Calculated properties

NaBH4 in Pnma
functional: DFT (r2SCAN)
bulk elastic modulus: 22 GPa
measured: NaBH4 (Fm-3m): bulk modulus 15 GPa

ZrZn2Ga3 in Cmmm
functional: DFT (r2SCAN)
bulk elastic modulus: 101 GPa

NbO2 in P21/c
functional: DFT (r2SCAN)
bulk elastic modulus: 230 GPa
measured: NbO2 (tetragonal, I41/a): bulk modulus 235.8 GPa (298 K, adiabatic, Hill average from single-crystal constants, ultrasonic pulse)

YHf2P3 in Immm
functional: DFT (r2SCAN)
bulk elastic modulus: 129 GPa

SrFe2(P2O7)2 in P-1
functional: r2SCAN+U
bulk elastic modulus: 76 GPa

LiFeF6 in R-3
functional: PET-OMat-S (machine-learned potential)
bulk elastic modulus: 22 GPa

Ag13Zn2 in P-1
functional: DFT (r2SCAN)
bulk elastic modulus: 99 GPa

LuSc(BO3)2 in R-3
functional: DFT (r2SCAN)
bulk elastic modulus: 168 GPa

RuTeS in P21/c
functional: r2SCAN+rVV10
bulk elastic modulus: 141 GPa

rocksalt NpTe
functional: r2SCAN+rVV10
bulk elastic modulus: 63 GPa
measured: bulk modulus 62 GPa

VFe2 in Fd-3m
functional: DFT (PBEsol)
remark: doubtful
bulk elastic modulus: 224 GPa

La2PtAu3Ga4 in P-4m2
functional: DFT (r2SCAN)
bulk elastic modulus: 106 GPa

GaCr5Se8 in F-43m
functional: DFT (r2SCAN)
bulk elastic modulus: 76 GPa

cubic SrHfO3 in Pm-3m
functional: DFT (r2SCAN)
bulk elastic modulus: 175 GPa

BaZnGa2Mg in I-4m2
functional: DFT (PBEsol)
bulk elastic modulus: 47 GPa

BaAl2Si2 in Cmcm
functional: DFT (r2SCAN)
bulk elastic modulus: 60 GPa

CdGa4Bi4S in R3m
functional: r2SCAN+rVV10
bulk elastic modulus: 47 GPa

TiRhCuAl in F-43m
functional: BEEF-vdW
bulk elastic modulus: 156 GPa

CeS in Fm-3m
functional: r2SCAN+D4
bulk elastic modulus: 76 GPa
measured: bulk modulus 82 GPa (powder, isothermal, static compression)

Fe5Pt4Co in P4/mmm
functional: PET-OMat-S (machine-learned potential)
bulk elastic modulus: 196 GPa

Nb4AlC2 in Cmcm
functional: DFT (r2SCAN)
bulk elastic modulus: 215 GPa

LaMg2Ag4 in I4/mmm
functional: DFT (PBEsol)
bulk elastic modulus: 74 GPa

VCoP in P-62m
functional: DFT (r2SCAN)
bulk elastic modulus: 223 GPa

LaMg4Al2 in Cmmm
functional: DFT (r2SCAN)
bulk elastic modulus: 49 GPa